{"compound": "trigonal CdMg3O9Ta2", "space_group": "P3", "method": "r²SCAN+rVV10", "volume [Å3/atom]": 11.2}
{"compound": "hexagonal MoN2", "space_group": "P63/mmc", "method": "r2SCAN", "volume [Å3/atom]": 9.4}
{"compound": "BaZn2P2", "space_group": "Pnma", "method": "HSE06", "volume [Å3/atom]": 21.4, "experimental value": "BaZn2P2 (I4/mmm): volume = 21.37 Å³/atom (diffraction)"}
{"compound": "Na2SrV3O9", "space_group": "P21/c", "method": "r²SCAN+U", "volume [Å3/atom]": 13.4, "experimental value": "volume = 13.54 Å³/atom (diffraction)"}
{"compound": "orthorhombic In2P4Sr3", "space_group": "Pnnm", "method": "r2SCAN", "volume [Å3/atom]": 27.1}
{"compound": "rhombohedral Be11Ni6Sc2", "space_group": "R-3m", "system": "NM calculation", "method": "r2SCAN", "volume [Å3/atom]": 10.0}
{"compound": "monoclinic AlCa2Pd2", "space_group": "C2/c", "method": "r2SCAN", "volume [Å3/atom]": 21.7}
{"compound": "tetragonal AlRuTi2", "space_group": "P4/mmm", "method": "PBEsol", "volume [Å3/atom]": 14.9}